DFT results

With r2SCAN, we obtain for CuSeF (Pmn21) a ratio of absorption cross-section to particle volume for a small sphere suspended in water at wavelengths of 400 to 700 nm of 20 μm²/μm³ and a ratio of absorption cross-section to particle volume for a small sphere suspended in water at wavelengths of 700 to 1350 nm of 6.7 μm²/μm³.
With r2SCAN+U, we obtain for orthorhombic K2Zn4Mn2Si4O15 (Imm2) a mean on-site interatomic force constant (IFC) for K of 49 N/m, a mean on-site interatomic force constant (IFC) for Zn of 175 N/m, a mean on-site interatomic force constant (IFC) for Mn of 183 N/m, a mean on-site interatomic force constant (IFC) for Si of 735 N/m and a mean on-site interatomic force constant (IFC) for O of 296 N/m.
Calculations on orthorhombic Ta2V3B6 (Cmmm) with r2SCAN yield a main component Vzz of the EFG tensor at Ta of -4.00 ×10²¹ V/m², a tantalum electric field gradient (EFG) asymmetry parameter of 0.98, a magnitude of the Ta quadrupole coupling constant of 307 MHz and a frequency of the uppermost Ta NQR line of 59.0 MHz.
With r2SCAN+rVV10, we obtain for hexagonal Ca2SnBi2 (P63/mmc) a ħω_p of 2.86 eV, a square root of the mean-square Fermi velocity of 7.21 ×10⁵ m/s, a product of resistivity and mean free path of 53.1 ×10⁻¹⁶ Ω m², a smallest intraband plasma frequency of 2.44 eV, a largest intraband plasma frequency of 3.55 eV and a best-axis ρλ of 38.9 ×10⁻¹⁶ Ω m².
With r2SCAN + SOC, we obtain for electrons in monoclinic TmP5 (thulium pentaphosphide) (P21/m) (remark: The undoped crystal's own electrons and holes change the coefficient by 10 μV/K or more up to 10¹⁹ per cm³ at 600 K and up to 10¹⁹ at 900 K, and the second set's often at heavier doping and lower temperature too. Those values hang on the gap, and on giving electrons and holes the same relaxation time. r2SCAN usually makes a gap too narrow. In the DFT code and without spin-orbit coupling, HSE06 gives these bands a gap of 0.69 eV) a peak thermoelectric power factor per relaxation time at 300 K of 4.2 ×10¹⁰ W/(m K² s), a peak thermoelectric power factor per relaxation time at 600 K of 11 ×10¹⁰ W/(m K² s) and a peak thermoelectric power factor per relaxation time at 900 K of 22 ×10¹⁰ W/(m K² s).
Calculations on monoclinic Ba2P2Se6 (barium hexaselenohypodiphosphate) (P21/c) with r2SCAN yield a cell volume per atom of 29.6 A^3/atom. When it is measured, the volume is 28.68 Å³/atom (diffraction).
Calculations on LiLa2FeO6 (R-3) with PBEsol+DMFT (remark: not the ground state) yield a maximum long-time d-shell magnetic moment in the paramagnetic phase of 2.821 Bohr magnetons and a largest instantaneous d-shell magnetic moment of 3.092 Bohr magnetons.
With r2SCAN, we obtain for monoclinic ZnPb3S4 (C2/m) (remark: doubtful: it relaxed to a cell whose proportions differ from the given one's by over 8%) a cell volume per atom of 25.8 A^3/atom.
With r2SCAN, we obtain for rhombohedral TlCd2NpO6 (R3) an E_hull of 138 meV atom⁻¹, an atomization energy per atom of 4.33 eV per atom, a density of 8.13 g/cm3 and a formation energy per atom including spin-orbit coupling of -1.788 eV per atom.
Calculations on tetragonal K2PaMoO6 (I4/mmm) with r2SCAN yield a mean combined spin moment of each Mo atom and the polarization it induces of 0.88 Bohr magnetons.
Calculations on monoclinic C9H3Cl3N4O5 (P21) with r2SCAN+rVV10 yield an avg. Bader vol. (C) of 8.8 Å³, an avg. Bader vol. (H) of 5.3 Å³, an avg. Bader vol. (O) of 15.8 Å³, an avg. Bader vol. (N) of 11.1 Å³ and an avg. Bader vol. (Cl) of 27.2 Å³.
With LDA (VWN), we obtain for GaS (R-3m) (-1% uniaxial strain along [11-20]) a calculated band gap of 1.44 eV. Experiment gives GaS (3-layer polytype, R-3m) a band gap of 2.55 eV (film, room-temperature photoluminescence).
With Boltzmann equation in r2SCAN, with Zn's mass set to 200.6, we obtain for monoclinic Cu2ZnGeTeS3 (Cm) (temperature: 300, mass of: Zn, mass: 200.6) a relative coherence contribution to the lattice thermal conductivity at 300 K (BTE, r2SCAN, one element's mass changed) of 1.69 %, a Γ_4ph/Γ_total of heat-carrying phonons at 300 K (r2SCAN, BTE, mass of one element changed) of 10.7 %, a Λ50 at 300 K (phonon BTE, r2SCAN, mass of one element changed) of 161.2 nm, a κph,a (300 K, r2SCAN BTE, modified mass for one atomic species) of 5.49 W/m·K, a phonon thermal conductivity along the b axis at T = 300 K from r²SCAN Boltzmann transport calculations with the mass of one atomic species modified of 4.53 W/m·K and a κph ∥ c (300 K, phonon BTE, DFT-r2SCAN, modified mass for one element) of 4.74 W/m·K.
Calculations on tetragonal Y5ZrCu4 (P4/mmm) with r2SCAN yield a formation energy from the elements of -0.14 eV per atom.
Calculations on Fr2ZrI6 (Fm-3m) with HSE06 yield a calculated direct band gap of 2.67 eV, a calculated band gap with SOC of 2.41 eV and a calculated Eg^dir (with SOC) of 2.45 eV.
Calculations on rhombohedral Sc6WO12 (R-3) with HSE06 yield a calculated direct band gap of 4.93 eV, a calculated band gap with SOC of 4.72 eV, a density of 5.00 g/cm3 and an energy relative to competing phases of 5 meV atom⁻¹.